Experimental results

Researchers measured C6H7INO4 (P-1, 38 atoms per cell, 298 K, diffraction) and found that its unit cell volume is 441.1 Å³, or 11.61 Å³ per atom.

When C (graphite, rhombohedral, R-3m, 6 atoms per cell, hexagonal axes) is measured, the unit cell volume is 52.47 Å³, or 8.74 Å³ per atom.

When Na5Ga16Au10 (P63/m, 62 atoms per cell, 293 K, diffraction) is measured, the unit cell volume is 1147 Å³, or 18.51 Å³ per atom.

Researchers measured Al2O3 (α, R-3c, hexagonal axes, 30 atoms per cell) and found that its unit cell volume is 254.1 Å³, or 8.47 Å³ per atom.

Researchers measured Na3Li3Fe2F12 (Ia-3d, Z = 8, diffraction) and found that its unit cell volume is 1903 Å³, or 11.90 Å³ per atom.

When HgCr2S4 (normal cubic spinel, Fd-3m, 56 atoms per cell, 300 K, powder XRD) is measured, the unit cell volume is 1078 Å³, or 19.24 Å³ per atom.

Researchers measured ZrFe2 (MgNi2 type (C36), P63/mmc, 24 atoms per cell) and found that its unit cell volume is 345.4 Å³, or 14.39 Å³ per atom.

When (Al2O3)5(H2O) (tohdite, P63mc, Z = 1, powder) is measured, the unit cell volume is 235.8 Å³, or 8.42 Å³ per atom.

When Sm2(Zn2Ge)3 (P-62m, 11 atoms per cell, X-ray powder diffraction) is measured, the unit cell volume is 203.3 Å³, or 18.48 Å³ per atom.

When CoH10C6O6 (C2/c, 92 atoms per cell, 165 K, diffraction) is measured, the unit cell volume is 808.9 Å³, or 8.79 Å³ per atom.

When Pr (ccp, Fm-3m, 4 atoms per cell, 298 K) is measured, the unit cell volume is 135.5 Å³, or 33.87 Å³ per atom.

When V3Sb (Pm-3n, 8 atoms per cell, diffraction) is measured, the unit cell volume is 120.6 Å³, or 15.07 Å³ per atom.

When Na (fcc, Fm-3m, 4 atoms per cell, 78 K, induced by deformation at -253 C) is measured, the unit cell volume is 153.1 Å³, or 38.28 Å³ per atom.

When Ce3Ga4Cl (I4/mcm, Z = 4, 293 K, diffraction) is measured, the unit cell volume is 739 Å³, or 23.09 Å³ per atom.

When KTmS2 (α-NaFeO2 type, R-3m, hexagonal axes, Z = 3, X-ray diffraction) is measured, the unit cell volume is 302.2 Å³, or 25.18 Å³ per atom.

Researchers measured La2Co2Se2O3 (I4/mmm, 18 atoms per cell, 10 K, diffraction) and found that its unit cell volume is 301.1 Å³, or 16.73 Å³ per atom.